We ran HSE on gamma-Si3N4 (Fd-3m) and found that its ΔEf is -1.05 eV atom⁻¹. Experiment gives it a formation enthalpy of -776 kJ/mol (powder, oxide melt drop solution calorimetry).

We ran r²SCAN on Nb6MoCo (I4/mmm) and found that its ΔEf is -0.03 eV atom⁻¹.

When K3Tm2YSe6 (C2/m) is calculated with r2SCAN+rVV10, the ΔEf is -2.05 eV atom⁻¹.

We ran DFT-LDA on BaZn2GeSi (I4mm) and found that its ΔEf is -0.38 eV atom⁻¹.

When Rb3DyTm2Te6 (C2/m) is calculated with r2SCAN+rVV10, the ΔEf is -1.63 eV atom⁻¹.

We ran r2SCAN+rVV10 on LiCe2Br6 (C2/m) and found that its ΔEf is -1.97 eV atom⁻¹.

We ran r2SCAN+rVV10 on Au4InBi2Sb (I4/mmm) and found that its ΔEf is -0.02 eV atom⁻¹.

We ran AM05 on TiAl (Pmma) (remark: doubtful: it includes the strain energy of another functional's geometry) and found that its ΔEf is -0.32 eV atom⁻¹. Experiment gives TiAl (L10 (γ), P4/mmm) a formation enthalpy of -75.3 kJ/mol (298 K).

When Nb2V3Pt (Cmmm) is calculated with SevenNet-l3i5 (machine-learned potential), the ΔEf is -0.17 eV atom⁻¹.

We ran r²SCAN on CoSi (C2/m) and found that its ΔEf is -0.39 eV atom⁻¹. In experiments on CoSi (P213), the formation enthalpy is -100.4 kJ/mol (298 K).

When MnSn2Br6 (C2/m) is calculated with r2SCAN+U+rVV10, the ΔEf is -0.96 eV atom⁻¹.

We ran r2SCAN+rVV10 on Rb4KCuSb2 (R-3m) and found that its ΔEf is -0.45 eV atom⁻¹.

We ran r²SCAN on La2IrAl3 (R-3m) and found that its ΔEf is -0.67 eV atom⁻¹.

We ran r2SCAN+rVV10 on palmierite-type Sr3V2O8 and found that its ΔEf is -3.18 eV atom⁻¹.

When CsCuInBr6 (P1) is calculated with r2SCAN+rVV10, the ΔEf is -1.03 eV atom⁻¹.

When BaZnO2 (P3121) is calculated with PBEsol+D3 (remark: doubtful: it includes the strain energy of another functional's geometry), the ΔEf is -2.09 eV atom⁻¹.

When La2Cu2Sn (P4/mbm) is calculated with r²SCAN, the ΔEf is -0.45 eV atom⁻¹.

When La4MgZn5 (P4/mmm) is calculated with r²SCAN, the ΔEf is -0.27 eV atom⁻¹.

We ran optB86b-vdW on Ti2Al (Cmcm) (remark: doubtful: it includes the strain energy of another functional's geometry) and found that its ΔEf is -0.31 eV atom⁻¹.

We ran r²SCAN on MnIr3 (C2/m) and found that its ΔEf is -0.23 eV atom⁻¹.

When Ti4Ir7Sn6 (Im-3m) is calculated with r²SCAN, the ΔEf is -0.34 eV atom⁻¹.

When Fe2CoIr5 (I4/mmm) is calculated with r²SCAN, the ΔEf is -0.07 eV atom⁻¹.

When CaWF6 (Fm-3m) is calculated with RPA@r2SCAN, the ΔEf is -3.04 eV atom⁻¹.

When RhPt3Bi4 (P2/m) is calculated with r²SCAN, the ΔEf is -0.25 eV atom⁻¹.